Computed values

formula & space group & functional & result & measured \\
\hline
NiSnZr half-Heusler & - & r2SCAN & atomic volume 19 A^3/atom & volume = 18.91 Å³/atom (diffraction) \\
IrLaPdSb$_2$ & No. 129 & r2SCAN & 5d-projected local density of states at the Fermi level per eV per lanthanum atom 0.44; 4f-projected local density of states at the Fermi level per eV per lanthanum atom 0.11; 5d-projected local density of states at the Fermi level per eV per iridium atom 0.29; 4d-projected local density of states at the Fermi level per eV per palladium atom 0.23; 5s-projected local density of states at the Fermi level per eV per antimony atom 0.038; 5p-projected local density of states at the Fermi level per eV per antimony atom 0.28 & - \\
ScCo4Sb2 & P42/mnm & r2SCAN & Co quadrupolar coupling magnitude 24.5 MHz; highest NQR transition frequency for Co 4.97 MHz; V$_{zz}$(Sb) 7.99 ×10²¹ V/m²; EFG asymmetry (Sb) 0.07; Sb quadrupolar coupling magnitude 105 MHz; highest NQR transition frequency for Sb 31.4 MHz & - \\
O$_5$Sc$_2$Ti & No. 62 & r2SCAN & calculated smallest direct band-gap energy E$_g$,dir 3.68 eV & - \\